First-principles data

When LaMgCu2Si2 (P-3m1) is calculated with r2SCAN, the main component Vzz of the EFG tensor at La is -0.29 ×10²¹ V/m², the asymmetry parameter of the electric field gradient at La is 0.00, the unsigned quadrupole coupling constant (QCC) of La is 1.44 MHz, the La NQR frequency ν_NQR (highest line) is 0.309 MHz, the main component Vzz of the EFG tensor at Mg is 0.08 ×10²¹ V/m² and the asymmetry parameter of the electric field gradient at Mg is 0.00.
When C6H8IN3O2 (P-1) is calculated with r²SCAN+rVV10, the effective mass mn* for electrons 3° away from the a axis is 2.8 mₑ and the me* at 6° from the (010) plane normal is 10 mₑ.
We ran r2SCAN on K2U3O8(TeO3)2 (P-1) and found that its second-order elastic constant C11 is 48.0 GPa, its second-order elastic constant C12 is 21.9 GPa, its second-order elastic constant C13 is 25.0 GPa, its second-order elastic constant C22 is 130 GPa, its second-order elastic constant C23 is 22.6 GPa and its second-order elastic constant C33 is 51.8 GPa.
When In3Ga2P4Sb (R3m) (+1.6% biaxial strain in the (0001) plane) is calculated with PET-OMAD-S (machine-learned potential) (remark: without LO-TO splitting), the highest optical phonon frequency at Γ is 345 1/cm.
When Ta3NbO10 (Cm) (+1.6% biaxial strain in the (001) plane) is calculated with PBEsol, the volume is 14.1 A^3/atom.
We ran r²SCAN+rVV10 on NaHoSe2 (R-3m) (remark: 4f levels left out) and found that its bandgap pressure coefficient αP is -53.8 meV/GPa, its calculated band gap volume deformation potential is 2.39 eV, its calculated volume deformation potential of the minimum direct band gap is 1.39 eV and its bulk modulus under hydrostatic loading is 44.4 GPa.
When Na on GaP(001) is calculated with r²SCAN with HSE06 band edges (remark: this method failed a lab check: a barrier's change between two contacts on one III–V crystal; this method failed a lab check: a barrier's change between two nitrides or other such compounds on Si or Ge), the Schottky barrier height for electrons is 1.02 eV and the Schottky barrier height for holes is 1.21 eV. In the lab, Na on GaP shows a Schottky barrier for holes of 1.1 eV ((110) face, laterally homogeneous, image-force corrected, I/V).
We ran TM on HfZrAg2Cu2Al2 (P-4m2) and found that its calculated bandgap energy is 0.00 eV.
When AuRhS2 (C2/c) is calculated with r2SCAN, the shortest Au–S distance is 2.33 angstrom and the shortest Rh–S distance is 2.35 angstrom.
When AgZnAlF6 (P-31c) (at 300 K) is calculated with r2SCAN, the phonon frequency at 50% of cumulative κ_lat (grain size 100 nm) is 53 1/cm and the phonon frequency at 90% of cumulative κ_lat (grain size 100 nm) is 220 1/cm.
When BaSnTeO6 (P312) is calculated with r2SCAN, the highest polar LO phonon frequency is 694 1/cm.
When RbBiMnCl6 (P-31c) is calculated with r²SCAN+U+rVV10, the Js is 0.21 T.
We ran r2SCAN on Ta14NbRu (Cmmm) and found that its second-order elastic constant C11 is 297 GPa, its second-order elastic constant C12 is 161 GPa, its second-order elastic constant C13 is 162 GPa, its second-order elastic constant C22 is 297 GPa, its second-order elastic constant C23 is 168 GPa and its second-order elastic constant C33 is 299 GPa.
We ran r2SCAN on Zr4Ge3Si5 (Amm2) and found that its density ρ is 5.78 g/cm³, its E_compound − E_competing phases is 23 meV per atom, its cohesive energy is 5.44 eV atom⁻¹ and its DOS(EF) is 0.21 per eV per atom.
When NaInSTe (Cc) (in the NaGaSTe lattice) is calculated with PBEsol, the calculated minimum vertical band gap is 1.688 eV.
We ran r2SCAN on Al6C3N2 (R-3m) (temperature: 300 K) and found that its κ_lat is 39 W/(m K), its κL (isotopically pure) is 39 W/(m K), its κph with boundary scattering for 100 nm grains is 22 W/(m K), its lattice thermal diffusivity is 16 mm²/s, its isochoric volumetric heat capacity is 2.40 MJ/(m³ K) and its heat-capacity-weighted anharmonic linewidth (% of frequency) is 0.74.
We ran G₀W₀@r²SCAN (with r²SCAN's spin-orbit coupling added) on LiGaAs2O7 (C2) and found that its smallest direct bandgap in single-shot GW (G₀W₀) with spin–orbit effects is 6.24 eV and its calculated minimum direct gap minus fundamental gap from G0W0 with spin-orbit coupling is 0.08 eV.
We ran r2SCAN on SrPb3Se4 (Cmmm) (on the lattice of SrPb3S4) and found that its calculated minimum vertical band gap is 0.704 eV.
When Ba2GdInTe5 (Cmc21) is calculated with rVV10, the volume is 37.5 A^3/atom. Experiment gives it a volume of 35.32 Å³/atom (153 K, diffraction).
When antisite Li on the Ba sublattice (LiBa) in LiBa2ReN4 (P21/m) (crystallographic site 2e at (0.69, 0.25, 0.42), synthesis conditions most favoring the defect) is calculated with r²SCAN with HSE06 band edges (remark: further charges may be stable), the defect formation energy at mid-gap is 1.91 eV.
When BaAg2SiTe3Se (Cm) is calculated with r²SCAN+rVV10, the shortest Si–Se distance is 2.27 angstrom, the shortest Si–Te distance is 2.51 angstrom, the shortest Ag–Se distance is 2.77 angstrom and the shortest Ba–Se distance is 3.43 angstrom.
We ran r2SCAN on Sr4IrGa3 (Pmm2) and found that its second-order elastic constant C11 is 90.1 GPa, its second-order elastic constant C12 is 18.7 GPa, its second-order elastic constant C13 is 21.5 GPa, its second-order elastic constant C22 is 59.2 GPa, its second-order elastic constant C23 is 29.1 GPa and its second-order elastic constant C33 is 48.7 GPa.
When CuMgVO4 (Cmcm) is calculated with r2SCAN, the c-axis electron effective mass is 3.0 mₑ, the me* along a is 8.8 mₑ and the me*[010] is 17 mₑ.
We ran r2SCAN on a (0001)-oriented Ni2AuSn4 surface (R-3m) (terminated by Sn over Ni) and found that its surface energy is 0.94 J/m².
When copper(I) phosphide (P-3m1) is calculated with r2SCAN, the E_f is -0.01 eV atom⁻¹. Measurements on Cu3P (P63cm) find a formation enthalpy of -36.2 kcal/mol (298 K).
We ran r2SCAN on La3ScIr8 (R3m) and found that its average Bader charge of La is 1.48 e, its average Bader charge of Sc is 1.67 e and its average Bader charge of Ir is -0.76 e.
When C3H3Cu3I3N3 (Pnma) is calculated with r²SCAN+rVV10, the hole effective mass along [100] is 1.7 mₑ, the hole effective mass along b is 5.8 mₑ and the effective hole mass along the crystallographic c axis is 6.9 mₑ.
When V2GaC (R3m) is calculated with r2SCAN, the DOS(EF) is 0.56 per eV per atom.
We ran PBEsol+DMFT at 600 K with no U on the anions on Ni2O(PO4) (Pnma) (double counting: following, bands: pbesol, kelvin: 600) and found that its smaller of the magnetic-ion shares of the valence and conduction band edge states in DMFT, taken as 0 when no gap exists or a wide band sets it is 0.00 %.
We ran r2SCAN on ZrTi2TaN4 (P2/m) and found that its PDOS(EF) of zirconium 4d orbitals per eV per atom of Zr is 0.39, its PDOS(EF) of titanium 3d orbitals per eV per atom of Ti is 0.86, its PDOS(EF) of tantalum 5d orbitals per eV per atom of Ta is 0.60 and its PDOS(EF) of nitrogen 2p orbitals per eV per atom of N is 0.12.
When CsK2AgO2 (I4/mmm) is calculated with PET-OMat-S (machine-learned potential), the volume is 25.0 A^3/atom.
When BaCa5 (Cm) is calculated with r2SCAN, the calculated bandgap energy is 0.00 eV.